Task: give the experimental result for C7H7NO5S (P-1, 42 atoms per cell, 130 K, diffraction).
Answer: conventional cell volume 439.1 Å³

Q: What conventional cell volume has been measured for CoSb3 (skutterudite, Im-3, 32 atoms per cell)?
A: 738.8 Å³.

Q: What conventional cell volume has been measured for InBr2 (Pnna, 24 atoms per cell, single crystal, single-crystal diffraction)?
A: 858.9 Å³.

Task: give the experimental result for Dy2Al6Si4Au (R-3m, hexagonal axes, Z = 3, 293 K, diffraction).
Answer: conventional cell volume 764.6 Å³

Q: What conventional cell volume has been measured for Zr3AlC2 (P63/mmc, 12 atoms per cell, powder XRD)?
A: 191.1 Å³.

Task: give the experimental result for Rb3Mn2Cl7 (I4/mmm, Z = 2, diffraction).
Answer: conventional cell volume 666.6 Å³

Q: What conventional cell volume has been measured for Cu2CdGeSe4 (stannite, I-42m, Z = 2, 300 K)?
A: 365.4 Å³.

Task: give the experimental result for HfV2Ga4 (I4/mmm, Z = 2).
Answer: conventional cell volume 214.7 Å³

Q: What conventional cell volume has been measured for La(HO)3 (P63/m, 14 atoms per cell, X-ray diffraction)?
A: 143.1 Å³.

Q: What conventional cell volume has been measured for Gd2InGe2 (P4/mbm, Z = 2, 120 K, diffraction)?
A: 227.8 Å³.

Q: What conventional cell volume has been measured for AmClO (P4/nmm, Z = 2, diffraction)?
A: 108.5 Å³.

Task: give the experimental result for BaWO4 (tetragonal, I41/a, Z = 4).
Answer: conventional cell volume 400.8 Å³